Calculated properties

| compound | symmetry | measured | method | result |
|---|---|---|---|---|
| orthorhombic ordered LaGe$_{0.5}$Si$_{0.5}$ | Cmc2$_{1}$ | - | r2SCAN meta-GGA | convex hull distance ΔE$_{hull}$ 19 meV/atom; E$_{coh}$ 4.97 eV atom⁻¹; N(E$_{F}$) 0.66 per eV per atom; bare linear specific-heat coefficient γ$_{b}$ 3.12 mJ/(mol K²); theoretical density 5.96 g/cm3 |
| tetragonal Ag1 Ga6 La1 | P4/mmm | - | r2SCAN meta-GGA | convex hull distance ΔE$_{hull}$ 0.0 meV/atom; E$_{coh}$ 3.36 eV atom⁻¹; N(E$_{F}$) 0.21 per eV per atom; bare linear specific-heat coefficient γ$_{b}$ 4.00 mJ/(mol K²); theoretical density 6.99 g/cm3 |
| LaSb2 | Cmce | formation enthalpy = -276 kJ/mol (300 K, direct-reaction isoperibol calorimetry) | r2SCAN+rVV10 | convex hull distance ΔE$_{hull}$ 0.0 meV/atom; E$_{coh}$ 4.32 eV atom⁻¹; N(E$_{F}$) 0.27 per eV per atom; bare linear specific-heat coefficient γ$_{b}$ 1.92 mJ/(mol K²); theoretical density 6.90 g/cm3; formation enthalpy with spin-orbit coupling -1.049 eV atom⁻¹ |
| rhombohedral Fe3 Ge1 Mo2 | R$\bar{3}$m | - | r2SCAN meta-GGA | convex hull distance ΔE$_{hull}$ 57 meV/atom; E$_{coh}$ 4.90 eV atom⁻¹; N(E$_{F}$) 0.51 per eV per atom; bare linear specific-heat coefficient γ$_{b}$ 7.26 mJ/(mol K²); theoretical density 9.07 g/cm3 |
| tetragonal La1 Sr1 Zn2 | P4/mmm | - | r2SCAN meta-GGA | convex hull distance ΔE$_{hull}$ 45 meV/atom; E$_{coh}$ 2.42 eV atom⁻¹; N(E$_{F}$) 0.66 per eV per atom; bare linear specific-heat coefficient γ$_{b}$ 6.16 mJ/(mol K²); theoretical density 5.32 g/cm3 |
| TiMn6Al6 | Imm2 | - | r2SCAN meta-GGA | convex hull distance ΔE$_{hull}$ 113 meV/atom; E$_{coh}$ 3.73 eV atom⁻¹; N(E$_{F}$) 0.34 per eV per atom; bare linear specific-heat coefficient γ$_{b}$ 10.5 mJ/(mol K²); theoretical density 4.70 g/cm3 |
| Hf5CN4 | R-3m | - | r2SCAN meta-GGA | convex hull distance ΔE$_{hull}$ 28 meV/atom; E$_{coh}$ 7.61 eV atom⁻¹; N(E$_{F}$) 0.27 per eV per atom; bare linear specific-heat coefficient γ$_{b}$ 6.4 mJ/(mol K²); theoretical density 13.54 g/cm3; formation enthalpy with spin-orbit coupling -1.745 eV atom⁻¹ |
| GeBSe4 | I41/a | - | r2SCAN+rVV10 | convex hull distance ΔE$_{hull}$ 77 meV/atom; E$_{coh}$ 3.69 eV atom⁻¹; N(E$_{F}$) 0.39 per eV per atom; bare linear specific-heat coefficient γ$_{b}$ 5.58 mJ/(mol K²); theoretical density 4.90 g/cm3 |
| orthorhombic Ga3 La2 Pd1 | Fmmm | - | r2SCAN meta-GGA | convex hull distance ΔE$_{hull}$ 38 meV/atom; E$_{coh}$ 4.23 eV atom⁻¹; N(E$_{F}$) 0.69 per eV per atom; bare linear specific-heat coefficient γ$_{b}$ 9.72 mJ/(mol K²); theoretical density 6.99 g/cm3 |
| rhombohedral O12 Sc6 V1 | R$\bar{3}$ | - | r2SCAN meta-GGA | convex hull distance ΔE$_{hull}$ 100 meV/atom; E$_{coh}$ 6.74 eV atom⁻¹; N(E$_{F}$) 0.43 per eV per atom; bare linear specific-heat coefficient γ$_{b}$ 19.4 mJ/(mol K²); theoretical density 4.06 g/cm3 |
| orthorhombic Au5 In1 K3 | Imma | - | r2SCAN meta-GGA | convex hull distance ΔE$_{hull}$ 0.0 meV/atom; E$_{coh}$ 2.83 eV atom⁻¹; N(E$_{F}$) 0.28 per eV per atom; bare linear specific-heat coefficient γ$_{b}$ 5.94 mJ/(mol K²); theoretical density 8.65 g/cm3; formation enthalpy with spin-orbit coupling -0.372 eV atom⁻¹ |
| monoclinic Au2 Pd2 Sc1 | C2/m | - | r2SCAN meta-GGA | convex hull distance ΔE$_{hull}$ 49 meV/atom; E$_{coh}$ 4.47 eV atom⁻¹; N(E$_{F}$) 0.45 per eV per atom; bare linear specific-heat coefficient γ$_{b}$ 5.25 mJ/(mol K²); theoretical density 12.93 g/cm3; formation enthalpy with spin-orbit coupling -0.662 eV atom⁻¹ |
| trigonal Ag2 Br9 Rb3 V1 | P$\bar{3}$m1 | - | r2SCAN+U+rVV10 | convex hull distance ΔE$_{hull}$ 28 meV/atom; N(E$_{F}$) 0.16 per eV per atom; bare linear specific-heat coefficient γ$_{b}$ 5.5 mJ/(mol K²); theoretical density 4.52 g/cm3 |
| orthorhombic Ag2 Al1 Pd3 | Cmmm | - | r2SCAN meta-GGA | convex hull distance ΔE$_{hull}$ 23 meV/atom; E$_{coh}$ 4.04 eV atom⁻¹; N(E$_{F}$) 0.23 per eV per atom; bare linear specific-heat coefficient γ$_{b}$ 3.24 mJ/(mol K²); theoretical density 10.1 g/cm3 |
| orthorhombic B4 Mg1 Os3 | Cmcm | - | r2SCAN meta-GGA | convex hull distance ΔE$_{hull}$ 0.0 meV/atom; E$_{coh}$ 6.61 eV atom⁻¹; N(E$_{F}$) 0.29 per eV per atom; bare linear specific-heat coefficient γ$_{b}$ 5.36 mJ/(mol K²); theoretical density 12.61 g/cm3; formation enthalpy with spin-orbit coupling -0.241 eV atom⁻¹ |
| tetragonal Fe6 Ge1 V1 | P4/mmm | - | r2SCAN meta-GGA | convex hull distance ΔE$_{hull}$ 48 meV/atom; E$_{coh}$ 4.64 eV atom⁻¹; N(E$_{F}$) 0.78 per eV per atom; bare linear specific-heat coefficient γ$_{b}$ 14.80 mJ/(mol K²); theoretical density 7.92 g/cm3 |